Simulation summary

With r2SCAN, we obtain for rock-salt YAs [Fm-3m] an enthalpy of formation of -1.8 eV/atom. As measured, it has a formation enthalpy of -324 kJ/mol, or -1.68 eV/atom (298 K, thermochemical tables).

Calculations on famatinite-type Cu3AsSe4 with r2SCAN yield an enthalpy of formation of -0.2 eV/atom. As measured, it has a formation enthalpy of -146.3 kJ/mol (powder, 298 K, EMF).

With r2SCAN, we obtain for NiAuSe2 [P21/m] an enthalpy of formation of -0.2 eV/atom.

With r2SCAN, we obtain for SmGa2 [P6/mmm] an enthalpy of formation of -0.8 eV/atom. Measurements on SmGa2 (P6/mmm) find a formation enthalpy of -221.1 kJ/mol (high-temperature direct synthesis calorimetry).

With TM, we obtain for ZnAsP [R3m] (remark: doubtful: it includes the strain energy of another functional's geometry) an enthalpy of formation of 0.2 eV/atom.

With vdW-DF3-opt2, we obtain for Pr2NCl [P63/mmc] an enthalpy of formation of -1.7 eV/atom.

With r2SCAN, we obtain for Y2FeIr2 [Immm] an enthalpy of formation of -0.7 eV/atom.

Calculations on Mo3Cr5 [Cmmm] with r2SCAN yield an enthalpy of formation of 0.2 eV/atom.

With r2SCAN, we obtain for MgVTeO6 [P-31c] an enthalpy of formation of -2.0 eV/atom.

Calculations on KNaLi2Be4Sb3P [Cm] with PBEsol yield an enthalpy of formation of -0.3 eV/atom.

Calculations on BaAg2SnTe4 [I222] with r2SCAN+rVV10 yield an enthalpy of formation of -0.6 eV/atom.

Calculations on ZnPtO3 [R-3] with r2SCAN yield an enthalpy of formation of -1.0 eV/atom.

With r2SCAN+rVV10, we obtain for In4Bi3Sb [P-43m] an enthalpy of formation of -0.1 eV/atom.

Calculations on KZnP [P63/mmc] with WC yield an enthalpy of formation of -0.5 eV/atom.

Calculations on CaMgSn2N4 [R-3m] with r2SCAN+rVV10 yield an enthalpy of formation of -0.6 eV/atom.

Calculations on Sc2C [P-3m1] with PBEsol yield an enthalpy of formation of -0.5 eV/atom.